First-principles data

Q: What does revPBE give for tetragonal Zn2HgS3 [I-4m2, no. 119]?
A: The harmonic mean of the directional hole effective masses is 0.299 mₑ.

Task: estimate the GGA-PBEsol result for AlAs (at the lattice parameters of AlP).
Answer: average high-frequency dielectric constant 9.120, mean long-wavelength refractive index 3.020 and ne − no 0.000
In experiments on unstrained AlAs (F-43m), the electronic permittivity is 8.16 and the refractive index is 2.95 (at 850 nm).

Task: estimate the GGA-PBEsol result for fcc La [Fm-3m].
Answer: near-Fermi-level density of states (DOS, window half-width ≈ 0.2 eV) 1.856 states/eV per atom and avg. Fermi velocity vF 4.340 10⁵ m/s

Q: What does r²SCAN give for hexagonal Pt4NiY [P-6m2, no. 187]?
A: The formation energy is -0.67 eV atom⁻¹.

Task: estimate the r²SCAN result for hexagonal BeRh6CaSi3 [P-6m2, no. 187].
Answer: V/N 14.0 Å³ per atom

Task: estimate the HSE result for double perovskite AlSr2SbO6.
Answer: computed bandgap energy 4.13 eV

Q: What does r²SCAN give for tetragonal AlAuCu2 [P4/nmm, no. 129]?
A: The total magnetic moment per atom is 0.00 μB/atom.

Task: estimate the HSE06@PBE result for cubic Rh2CdO4 [Fd-3m, no. 227].
Answer: computed minimum direct band gap 2.463 eV